[r²SCAN+rVV10] CsAu2PS4 [I222]: calculated bandgap energy = 2.01 eV
[GW (G0W0@PBE)] hexagonal Li3P [P63/mmc], +2% biaxial strain in the (0001) plane: calculated bandgap energy = 1.55 eV
[evGW0] NaH2P3O6F6 [C2/c]: calculated bandgap energy = 11.10 eV
[DFT-PBE] Lu2(CN2)3 [R32]: calculated bandgap energy = 3.65 eV
[DFT-HSE06] α-B2O3: calculated bandgap energy = 8.51 eV [experiment: band gap 9.0 eV (α, hexagonal)]
[DFT-HSE06] LiSrGaN2 [P21/c]: calculated bandgap energy = 3.12 eV
[DFT-PBE] Bi4Si3O12 [P-43m]: calculated bandgap energy = 3.07 eV [experiment: Bi4Si3O12 (I-43d): optical gap 4.35 eV (single crystal, transmission cut-off wavelength)]
[DFT-r2SCAN] K2BaTa2O7 [I4/mmm]: calculated bandgap energy = 2.58 eV
[DFT-HSE06] CsZnSb2 [P2_1/c]: calculated bandgap energy = 0.80 eV
[r²SCANh] B1 LiCl: calculated bandgap energy = 7.85 eV [experiment: band gap 9.4 eV (NaCl structure)]
[DFT-PBEsol] Ag2SiO3 [Cmcm]: calculated bandgap energy = 0.98 eV
[DFT-HSE06] rhombohedral K2LiAlF6: calculated bandgap energy = 9.92 eV
[DFT-HSE06] Li5Cd2O4 [P2/c]: calculated bandgap energy = 1.94 eV
[DFT-HSE06] Li2GeF6 [P321]: calculated bandgap energy = 9.09 eV
[r²SCAN+D4] U2RhBi2 [Pn-3m]: calculated bandgap energy = 0.00 eV
[DFT-r2SCAN] Bi4Ni3Se3 [R-3m]: calculated bandgap energy = 0.00 eV